- Be2Fe (P63/mmc, Z = 4, diffraction): conventional cell volume (measured) 106.1 Å³
- CoCr2O4 (Fd-3m, Z = 8, powder XRD): conventional cell volume (measured) 579.3 Å³
- Ca2PClO4 (Pbcm, 32 atoms per cell, diffraction): conventional cell volume (measured) 467.1 Å³
- GdMg3 (BiF3 type (D03), Fm-3m, Z = 4): conventional cell volume (measured) 390.6 Å³